Calculated properties

r2SCAN meta-GGA gives monoclinic Sc2Nb3C4 (space group C2/m, No. 12) an elastic constant (C11) of 387 GPa, an elastic constant (C12) of 113 GPa, an elastic constant (C13) of 111 GPa, an elastic constant (C22) of 442 GPa, an elastic constant (C23) of 84.4 GPa and an elastic constant (C33) of 360 GPa.
r²SCAN+rVV10 predicts that P21/m HfTe3(001) on Fm-3m Rh(111) has a work of separation of 1.79 J/m², a shortest distance across of 2.57 Å and a contact potential of -0.188 eV.
r2SCAN meta-GGA predicts that tetragonal BaLaScO4 (space group I4mm, No. 107) has an electron effective mass of 0.68 electron masses.
r²SCAN + SOC gives hole carriers in hexagonal LaCuSn (space group P63/mmc, No. 194) (remark: The undoped crystal's own electrons and holes change the coefficient by 10 μV/K or more up to 10²⁰ per cm³ at 300 K, up to 10²¹ at 600 K and up to 10²¹ at 900 K, and the second set's often at heavier doping and lower temperature too. Those values, of which some even have their sign reversed, hang on the overlap, and on giving electrons and holes the same relaxation time. r2SCAN can close a real gap. HSE06 gives these bands no gap) a Seebeck coefficient at 300 K (doping 1e+18 per cm³) of -12 μV/K, a Seebeck coefficient at 300 K (doping 1e+19 per cm³) of -12 μV/K, a Seebeck coefficient at 300 K (doping 1e+20 per cm³) of -12 μV/K and a Seebeck coefficient at 300 K (doping 1e+21 per cm³) of 9 μV/K.
r2SCAN meta-GGA gives Pd2Ga3 (space group P-3m1) an elastic constant (C11) of 171 GPa, an elastic constant (C12) of 82.0 GPa, an elastic constant (C13) of 85.8 GPa, an elastic constant (C33) of 232 GPa, an elastic constant (C44) of 37.6 GPa and an elastic constant (C14) of -5.2 GPa.
r2SCAN meta-GGA predicts that cubic Co7Ge (space group Im-3m, No. 229) has a magnetic moment of 1.61 μB per atom.
r²SCAN+rVV10 gives orthorhombic Cs2NaInBi2 (space group Ibam, No. 72) a mean Bader charge (Cs) of 0.67 e, a mean Bader charge (Na) of 0.79 e, a mean Bader charge (In) of 0.31 e and a mean Bader charge (Bi) of -1.22 e.
r2SCAN meta-GGA predicts that Mg2Pd2Ga (space group C2/c) has a resistivity times mean free path along worst axis of 25.5 ×10⁻¹⁶ Ω m².
HSE06+D3 gives tetragonal ordered InSb0.5As0.5 (space group P-4m2, No. 115) a calculated least direct gap of 0.32 eV, a density of 5.84 g/cm³ and an energy above competing phases of 24 meV/atom. Experimentally, InSb0.5As0.5 (alloy, zinc blende, F-43m) has a band gap of 0.11 eV (film, 5 K, magneto-infrared transmission).
r2SCAN meta-GGA gives tetragonal LaPdPtSi (space group P4/nmm, No. 129) a reflectance (450 nm) of 41 %, a reflectance (550 nm) of 45 %, a reflectance (633 nm) of 44 % and a reflectance (650 nm) of 43 %.
r²SCAN+rVV10 with HSE06 band edges gives orthorhombic ordered Hg0.25Cd0.75Se (space group Pmn21, No. 31) a n type limit below conduction band of -0.54 eV.
HSE06 hybrid DFT predicts that tetragonal GaTiTaO6 (space group P42nm, No. 102) has a calculated band gap of 3.51 eV.